Simulation summary

trigonal CrLaO6Se [P-31c], at 600 K; r2SCAN+U; lattice thermal conductivity: 3.7 W/(m K); isotopically pure lattice thermal conductivity: 3.7 W/(m K); lattice thermal conductivity in 100 nm grains: 3.2 W/(m K); lattice thermal diffusivity: 1.2 mm²/s; isochoric heat capacity: 3.02 MJ/(m³ K); heat capacity weighted anharmonic linewidth percent of frequency: 2.3
cubic Au12Ge [Im-3], gallium dopant on a gold site (GaAu), 1 in 24; DFT-PBEsol; density of states within about 0.4 eV of the Fermi level: 0.324 states/eV per atom
tetragonal AgIn2Se4 [P-42m]; r2SCAN+rVV10; volume: 27.9 Å³ per atom
monoclinic CoNi2 [Pm]; DFT (r2SCAN); elastic constant (C46): 20.4 GPa
tetragonal AsCuIn2S2 [I-4m2], electrons in the conduction band; HSE06+SOC; Seebeck coefficient at 300 K (doping 1e+18 per cm³): -198 μV/K; Seebeck coefficient at 300 K (doping 1e+19 per cm³): -63 μV/K
orthorhombic CaCl5CsRb2 [Immm]; r2SCAN+rVV10; distance to the next valence band: 0.00 eV
monoclinic K2NpTe3 [C2/m]; r2SCAN+rVV10; magnetic moment: 0.00 μB per atom
Mg2HfZr9 [P4/mmm]; DFT (r2SCAN); shear modulus: 41.5 GPa; Young's modulus: 107 GPa; Poisson ratio: 0.29; density: 6.37 g/cm³; hydrostatic bulk modulus: 84.7 GPa; universal anisotropy index: 0.63
rhombohedral DyGa3 [R-3m]; DFT (r2SCAN); shear modulus: 49.6 GPa; Young's modulus: 123 GPa; Poisson ratio: 0.24; density: 8.17 g/cm³; hydrostatic bulk modulus: 77.5 GPa; universal anisotropy index: 0.09
TiSi2-type Ge2Ti, -1% uniaxial strain along [001]; hybrid DFT (HSE06); theoretical band gap: 0.00 eV; vs observed: unstrained Ge2Ti (Fddd): band gap = 0 eV (metallic, no gap)
triclinic Cl4GdNa [P-1]; DFT (r2SCAN); shear modulus: 12 GPa; Young's modulus: 30 GPa
monoclinic C16H11NOS [Cc]; r2SCAN+rVV10; distance to the next valence band: 0.00 eV
tetragonal ordered LiIn0.5Ga0.5S2 [I-4]; hybrid DFT (HSE06); theoretical widest gap near the Fermi level: 3.679 eV; theoretical gap between filled and empty levels: 3.679 eV
tetragonal Ga2LaRh2 [P4/nmm]; DFT (r2SCAN); formation energy: -0.89 eV per atom
Mn2FeZn [P4mm]; DFT (r2SCAN); volume: 13.6 Å³ per atom
tetragonal Cu4IrNi3 [I4/mmm], at 15 GPa; DFT (LDA); density of states within about 0.2 eV of the Fermi level: 1.423 states/eV per atom; spin polarisation near the Fermi level: -24.72 %; largest spin moment on one atom: 0.298 μB
C10H4O9Sr2 [C2/c]; hybrid DFT (HSE06); theoretical band gap: 4.19 eV
tetragonal Au3GaSr2Zn4 [P-4m2]; DFT (r2SCAN); electrons per atom (filled shells, Au 5d): 9.8; band centre from the Fermi level (filled shells, Au 5d): -4.89 eV; electrons per atom (filled shells, Zn 3d): 10; band centre from the Fermi level (filled shells, Zn 3d): -7.52 eV; electrons per atom (filled shells, Ga 4s): 1.6; band centre from the Fermi level (filled shells, Ga 4s): -6.08 eV
monoclinic CrN2W [Cm], hydrogen dopant on a nitrogen site (HN) (site 2 of 2), 1 in 16; PBEsol+DMFT; largest lasting moment of a d shell in the paramagnet: 2.500 μB; largest instantaneous moment of a d shell: 2.849 μB
monoclinic CdCu2Se3SiTe [Cm]; DFT (r2SCAN); electronic permittivity: 9.11; ionic permittivity: 2.60; refractive index: 3.02; birefringence: 0.090; reflectance below the gap: 0.252; electronic polarisability: 33.1 Å³ per formula unit
cubic AuSbSn [F-43m]; PET-OMAD-S (machine-learned potential) (remark: without LO-TO splitting); highest zone-center phonon: 106 cm⁻¹
orthorhombic La2Ni2Rh [Immm]; DFT (r2SCAN); mean Bader charge (La): 1.22 e; mean Bader charge (Ni): -0.65 e; mean Bader charge (Rh): -1.13 e
trigonal BIn9 [P-31m]; DFT (r2SCAN); magnetic moment: 0.00 μB per atom
PaCl4 [I41/amd]; r2SCAN+rVV10; mean phonon frequency (Pa): 100 cm-1; mean phonon frequency (Cl): 171 cm-1
monoclinic Hf3N4 [C2/m], aluminum dopant on a hafnium site (AlHf), site 4i at 0.23 0 0.73; r2SCAN with HSE06 band edges; transition level above valence band (+3/-1): 0.58 eV; transition level below conduction band (+3/-1): 1.31 eV
AlB2-type B2Ti [P6/mmm]; DFT (r2SCAN); electron-phonon coupling constant λ: 0.118; electrons' mean free path at 300 K: 37.12 nm
Y3GeO7 [C2221]; r2SCAN and HSE06; largest longitudinal e: 0.07 C/m²; largest longitudinal d: 0.5 pC/N; largest shear d: 2.4 pC/N; size of hydrostatic d: 0.0 pC/N; largest longitudinal g: 3.0 mV m/N; largest thickness coupling k2: 0.0 %
La2PdScO6 [C2/m]; DFT (r2SCAN); bulk over shear modulus: 2.60; longitudinal sound speed: 5.94 km/s; transverse sound speed: 2.99 km/s; mean sound speed: 3.36 km/s; Debye temperature: 422 K; minimum lattice thermal conductivity: 1.2 W/(m K)
tetragonal TiW7 [P4/mmm]; PBEsol+SOC; highest phonon energy: 38 meV
(1 1 2) orthorhombic Co3Ga2Mn3 surface [Pmmm]; DFT (r2SCAN); surface energy: 1.69 J/m²
NaLuP2S6 [P-1]; DFT (r2SCAN); volume: 22.3 Å³ per atom; vs observed: volume = 21.83 Å³/atom (298 K, diffraction)
tetragonal Sn4Zn [I4/mmm]; DFT (r2SCAN); interband ε2 (3 eV): 5.7; interband ε2 (5 eV): 4.2